Computed values

DFT-r2SCAN predicts that monoclinic AlLaS4Sr (space group P21/m, monoclinic) has a mh* along b of 0.30 m₀, a mh* (8° from a*) of 2.8 m₀ and a hole effective mass at 8° from the c axis of 9.3 m₀. r2SCAN+U gives rhombohedral AlCrO3 (space group R-3, rhombohedral) (remark: without LO-TO splitting) a maximum zone-center phonon frequency (no LO-TO splitting) of 738 1/cm. r2SCAN with HSE06 band edges gives Mn at the Ga position (Mn_Ga) in orthorhombic Ga5P3Se3 (space group Pmm2, orthorhombic) (2g site at (0, 0.34, 0.01)) a (0/-) acceptor level above the valence band of 0.52 eV and a (0/-) acceptor level below the conduction band of 1.08 eV. DFT-HSE06 gives orthorhombic BaIn2Se4 (space group Pnma, orthorhombic) a calculated minimum vertical gap between the valence and conduction bands of 1.27 eV and a calculated electronic band gap Eg with SOC included of 1.17 eV. When BaIn2Se4 (Fddd) is measured, the band gap is 2.62 eV (single crystal, 11 K, optical energy gap).